Calculated properties

| Compound | Symmetry | Case | Functional | Result | measured |
|---|---|---|---|---|---|
| orthorhombic barium metaantimonate (BaSb$_{2}$O$_{6}$) | Cmcm | - | r²SCAN | lattice thermal conductivity in its best direction at 300 K by the Boltzmann equation in r2SCAN 9.00 W/(m K) | - |
| 4H-GaN | P63mc | - | r²SCAN | lattice thermal conductivity in its best direction at 300 K by the Boltzmann equation in r2SCAN 183.52 W/(m K) | - |
| alpha-stannous sulfide | Pnma | temperature: 300 | r2SCAN+rVV10 | lattice thermal conductivity in its best direction at 300 K by the Boltzmann equation in r2SCAN 4.18 W/(m K); mean lattice thermal conductivity with one isotope of each element at 300 K by the Boltzmann equation in r2SCAN 2.51 W/(m K); share of the heat-carrying phonons' scattering that is by four-phonon collisions at 300 K by the Boltzmann equation in r2SCAN 10.5 %; free path beyond which half of the heat is carried at 300 K by the Boltzmann equation in r2SCAN 12.7 nm; lattice thermal conductivity along a at 300 K by the Boltzmann equation in r2SCAN 1.43 W/(m K); lattice thermal conductivity along b at 300 K by the Boltzmann equation in r2SCAN 4.18 W/(m K) | thermal conductivity = 1.23 W/(m K) (polycrystal, 295 K, less the electrons' part, laser flash) |
| monoclinic ErLuO$_{2}$(O$_{2}$) | Cm | temperature: 300 | r²SCAN | lattice thermal conductivity in its best direction at 300 K by the Boltzmann equation in r2SCAN 21.06 W/(m K); mean lattice thermal conductivity with one isotope of each element at 300 K by the Boltzmann equation in r2SCAN 19.56 W/(m K); share of the heat-carrying phonons' scattering that is by four-phonon collisions at 300 K by the Boltzmann equation in r2SCAN 3.0 %; free path beyond which half of the heat is carried at 300 K by the Boltzmann equation in r2SCAN 64.0 nm; lattice thermal conductivity along a at 300 K by the Boltzmann equation in r2SCAN 20.91 W/(m K); lattice thermal conductivity along b at 300 K by the Boltzmann equation in r2SCAN 20.32 W/(m K) | - |
| Cu2ZnGeTeS3 | Cm | - | r²SCAN | lattice thermal conductivity in its best direction at 300 K by the Boltzmann equation in r2SCAN 7.29 W/(m K); mean lattice thermal conductivity with one isotope of each element at 300 K by the Boltzmann equation in r2SCAN 6.58 W/(m K); share of the heat-carrying phonons' scattering that is by four-phonon collisions at 300 K by the Boltzmann equation in r2SCAN 13.0 %; free path beyond which half of the heat is carried at 300 K by the Boltzmann equation in r2SCAN 132.4 nm; lattice thermal conductivity along a at 300 K by the Boltzmann equation in r2SCAN 7.29 W/(m K); lattice thermal conductivity along b at 300 K by the Boltzmann equation in r2SCAN 5.82 W/(m K) | - |
| tetragonal AuInSnTe$_{4}$ | I-4 | temperature: 300 | r²SCAN | lattice thermal conductivity in its best direction at 300 K by the Boltzmann equation in r2SCAN 0.86 W/(m K); mean lattice thermal conductivity with one isotope of each element at 300 K by the Boltzmann equation in r2SCAN 0.81 W/(m K); share of the heat-carrying phonons' scattering that is by four-phonon collisions at 300 K by the Boltzmann equation in r2SCAN 19.8 %; free path beyond which half of the heat is carried at 300 K by the Boltzmann equation in r2SCAN 45.1 nm; lattice thermal conductivity along a at 300 K by the Boltzmann equation in r2SCAN 0.86 W/(m K); lattice thermal conductivity along b at 300 K by the Boltzmann equation in r2SCAN 0.86 W/(m K) | - |
| rhombohedral NaGa$_{3}$N$_{3}$H | R3m | - | r²SCAN | lattice thermal conductivity in its best direction at 300 K by the Boltzmann equation in r2SCAN 47.33 W/(m K) | - |
| X1-lutetium monosilicate | - | - | r²SCAN | lattice thermal conductivity in its best direction at 300 K by the Boltzmann equation in r2SCAN 4.35 W/(m K) | - |
| tetragonal Zn$_{2}$SeS | P-4m2 | temperature: 300, grain: 20 | r²SCAN | lattice thermal conductivity in its best direction at 300 K by the Boltzmann equation in r2SCAN 19.80 W/(m K); mean lattice thermal conductivity with one isotope of each element at 300 K by the Boltzmann equation in r2SCAN 19.85 W/(m K); share of the heat-carrying phonons' scattering that is by four-phonon collisions at 300 K by the Boltzmann equation in r2SCAN 13.8 %; free path beyond which half of the heat is carried at 300 K by the Boltzmann equation in r2SCAN 279.2 nm; lattice thermal conductivity along a at 300 K by the Boltzmann equation in r2SCAN 19.80 W/(m K); lattice thermal conductivity along b at 300 K by the Boltzmann equation in r2SCAN 19.80 W/(m K) | - |
| 2H-molybdenum(IV) selenide | - | - | r2SCAN+rVV10 | lattice thermal conductivity in its best direction at 300 K by the Boltzmann equation in r2SCAN 49.22 W/(m K); rise in the lattice thermal conductivity in r2SCAN with dispersion forces at 300 K with one isotope of each element 9.8 % | - |
| tetragonal zirconium orthogermanate (ZrGeO$_{4}$) | I4$_{1}$/a | - | r²SCAN | lattice thermal conductivity in its best direction at 300 K by the Boltzmann equation in r2SCAN 15.12 W/(m K) | - |
| cubic beryllium monoxide (BeO) | F-43m | temperature: 300, grain: 20 | r²SCAN | lattice thermal conductivity in its best direction at 300 K by the Boltzmann equation in r2SCAN 458.46 W/(m K); mean lattice thermal conductivity with one isotope of each element at 300 K by the Boltzmann equation in r2SCAN 468.40 W/(m K); share of the heat-carrying phonons' scattering that is by four-phonon collisions at 300 K by the Boltzmann equation in r2SCAN 5.2 %; free path beyond which half of the heat is carried at 300 K by the Boltzmann equation in r2SCAN 113.5 nm; lattice thermal conductivity along a at 300 K by the Boltzmann equation in r2SCAN 458.46 W/(m K); lattice thermal conductivity along b at 300 K by the Boltzmann equation in r2SCAN 458.46 W/(m K) | BeO (bromellite, P63mc): thermal conductivity = 370 W/(m K) (in the basal plane) |
| LiZn2GaS4 | I-42m | - | r²SCAN | lattice thermal conductivity in its best direction at 300 K by the Boltzmann equation in r2SCAN 16.40 W/(m K); rise in the lattice thermal conductivity in r2SCAN at 300 K with one isotope of each element 3.69 % | - |
| orthorhombic ZnAlSbTe | Pmc2$_{1}$ | temperature: 300 | r²SCAN | lattice thermal conductivity in its best direction at 300 K by the Boltzmann equation in r2SCAN 13.04 W/(m K); mean lattice thermal conductivity with one isotope of each element at 300 K by the Boltzmann equation in r2SCAN 12.62 W/(m K); share of the heat-carrying phonons' scattering that is by four-phonon collisions at 300 K by the Boltzmann equation in r2SCAN 13.0 %; free path beyond which half of the heat is carried at 300 K by the Boltzmann equation in r2SCAN 175.9 nm; lattice thermal conductivity along a at 300 K by the Boltzmann equation in r2SCAN 13.04 W/(m K); lattice thermal conductivity along b at 300 K by the Boltzmann equation in r2SCAN 11.92 W/(m K) | - |
| La3BiO6 | I213 | temperature: 300 | r²SCAN | lattice thermal conductivity in its best direction at 300 K by the Boltzmann equation in r2SCAN 1.71 W/(m K); mean lattice thermal conductivity with one isotope of each element at 300 K by the Boltzmann equation in r2SCAN 1.72 W/(m K); share of the heat-carrying phonons' scattering that is by four-phonon collisions at 300 K by the Boltzmann equation in r2SCAN 17.7 %; free path beyond which half of the heat is carried at 300 K by the Boltzmann equation in r2SCAN 35.8 nm; lattice thermal conductivity along a at 300 K by the Boltzmann equation in r2SCAN 1.71 W/(m K); lattice thermal conductivity along b at 300 K by the Boltzmann equation in r2SCAN 1.71 W/(m K) | - |
| monoclinic Mg$_{2}$Si$_{5}$N$_{8}$ | Cc | - | r²SCAN | lattice thermal conductivity in its best direction at 300 K by the Boltzmann equation in r2SCAN 11.83 W/(m K) | - |
| orthorhombic CaCd$_{3}$O$_{4}$ | Cmmm | - | r²SCAN | lattice thermal conductivity in its best direction at 300 K by the Boltzmann equation in r2SCAN 10.01 W/(m K) | - |